DFT results

HSE predicts that LaCu2Ag3 in P6/mmm has a wavenumber of the lowest-lying optical phonon at the Brillouin zone centre (negative if imaginary) of 44.35 cm⁻¹.
HSE predicts that trirutile FeTa2O6 has an ε∞ of 4.86, a refractive index of 2.21, an optical birefringence of 0.096, a sub-bandgap reflectance of 0.141 and an electronic polarizability of 14.1 Å³ per formula unit. When it is measured, the refractive index is 2.27 (tapiolite, at 671 nm).
r²SCAN gives Al2AmS4 in Cccm an opposite-spin valence band edge below the VBM of 2.71 eV and an opposite-spin conduction band edge above the CBM of 0.55 eV.
HSE gives Ca6HfO8 in Fm-3m an ε∞ of 3.20, a refractive index of 1.79, an optical birefringence of 0.000, a sub-bandgap reflectance of 0.080 and an electronic polarizability of 21.9 Å³ per formula unit.
r2SCAN+rVV10 predicts that CdHCl3 in P21/m has a magnetic moment per atom of 0.0 μB/atom.
r²SCAN gives PdFeOTe in P4/nmm (external pressure of 4.5 GPa) (remark: doubtful: this method may have relaxed the cell to another structure than the given one) a volume per atom of 16 Å³/atom.
r2SCAN+rVV10 predicts that Cs2Mg2SnTe4 in C2/m has a cesium electric field gradient (Vzz) of -3.83 ×10²¹ V/m², an asymmetry parameter of the electric field gradient at Cs of 0.26, an abs(CQ) for Cs of 0.318 MHz, a highest nuclear quadrupole resonance frequency of cesium of 0.068 MHz, a magnesium electric field gradient (Vzz) of -0.94 ×10²¹ V/m² and an asymmetry parameter of the electric field gradient at Mg of 0.62.
r²SCAN predicts that V2MnCoIr2Ga2 in P-4m2 has a gallium electric field gradient (Vzz) of -1.31 ×10²¹ V/m², an asymmetry parameter of the electric field gradient at Ga of 0.54, an abs(CQ) for Ga of 5.40 MHz and a highest nuclear quadrupole resonance frequency of gallium of 2.83 MHz.
r²SCAN predicts that BaAg2GeSe2S2 in C2 has an index of refraction (polarization at polar angle 60° from z, azimuth 0° from x) of 2.428, an index of refraction (polarization at polar angle 30° from z, azimuth 180° from x) of 2.586 and an index of refraction for b-polarized light of 2.659.
r2SCAN+rVV10 gives BaGa2GeS6 in C2/c a distance to the convex hull of 94 meV/atom, a cohesive energy of the solid of 4.11 eV atom⁻¹ and a volumetric mass density of 3.53 g cm⁻³. Experimentally, BaGa2GeS6 (trigonal, R3) has a density of 3.89 g/cm³ (X-ray density).
r²SCAN gives Nb4AuSnB2 in P-6m2 a DOS(EF) (with SOC) of 0.47 per eV per atom.
HSE06 with spin–orbit coupling gives holes in ordered GeTe0.75Se0.25 in R3m a highest power factor normalised by the relaxation time at 300 K of 20 ×10¹⁰ W/(m K² s), a highest power factor normalised by the relaxation time at 600 K of 54 ×10¹⁰ W/(m K² s) and a highest power factor normalised by the relaxation time at 900 K of 86 ×10¹⁰ W/(m K² s).
r²SCAN gives Mg3CuIn in C2/m an intensity reflection coefficient at 450 nm of 79 %, an intensity reflection coefficient at 550 nm of 76 %, an intensity reflection coefficient at 633 nm of 68 % and an intensity reflection coefficient at 650 nm of 67 %.
SOGGA11 gives La substituting for Ti in rock-salt TiC in Fm-3m (1 in 16) an electronic density of states near the Fermi level (within about 0.4 eV) of 0.205 states/eV per atom.
LDA predicts that MoF3 in R-3c (remark: not the ground state; doubtful: it relaxed to a cell whose proportions differ from the given one's by over 8%) has a volume per atom of 13 Å³/atom. As measured, it has a volume of 14.10 Å³/atom (diffraction).
r²SCAN predicts that WRh in Pmma (remark: doubtful: differences from other cells or methods may come from unequal k-meshes, smearings or other settings) has a wavenumber of the lowest-lying optical phonon at the Brillouin zone centre (negative if imaginary) of 73.04 cm⁻¹.
r2SCAN+rVV10 gives SnS2 in R-3m a distance to the convex hull of 26 meV/atom, a cohesive energy of the solid of 3.70 eV atom⁻¹, a volumetric mass density of 3.93 g cm⁻³ and a spin-orbit-corrected formation energy per atom of -0.490 eV atom⁻¹. In the lab, SnS2 (P-3m1) shows a cohesive energy of 3.49 eV per atom (heats of formation) and a formation enthalpy of -40 kcal/mol, or -0.578 eV/atom (298 K). In the lab, SnS2 (α) shows a density of 4.5 g/cm³.
HSE predicts that C22H36CuN6O12 in P-1 has a theoretical direct band gap of 3.82 eV.
optB88-vdW gives a neutral Ta vacancy (next to 2 Mo and 6 W) in Ta6W5Mo in Immm (24-atom cell) an electronic density of states near the Fermi level (within about 0.4 eV) of 0.837 states/eV per atom.
r2SCAN+rVV10 predicts that Ga2Se2Te in R-3m (-0.5% (0001) biaxial strain) has a theoretical energy gap of 0.0 eV.
r2SCAN shifted to the HSE06 gap gives AgBi2S3Cl in P21/m a RI (long-wavelength limit) of 3.16, an ε∞ of 10.0, a RI at 589 nm of 3.79, a Δn(λ → ∞) of 0.329, an optical birefringence at 589 nm of 0.656 and a direct absorption onset at α = 1 μm⁻¹ of 2.02 eV.
r2SCAN+rVV10 predicts that Bi2S3 in C2/m has a pressure coefficient of the band gap dE_g/dP of -26.2 meV/GPa, a theoretical slope of Eg versus the natural logarithm of volume of 1.38 eV, a theoretical volume deformation potential of the minimum direct band gap of 0.61 eV and a bulk modulus under hydrostatic loading of 52.6 GPa. Measurements on Bi2S3 (Pnma) find a bulk modulus of 36.6 GPa (pressure-volume equation of state).
r2SCAN+rVV10 gives C22H30Cl4N8Pd in P-1 a shortest C–H bond length of 1.08 Å, a shortest C–N bond length of 1.16 Å and a shortest Pd–Cl bond length of 2.31 Å.
r²SCAN gives Sr3In2Ge in Cmcm a germanium 4p occupation number per atom of 3.7 and an occupied Ge 4p band center relative to the Fermi level of -1.49 eV.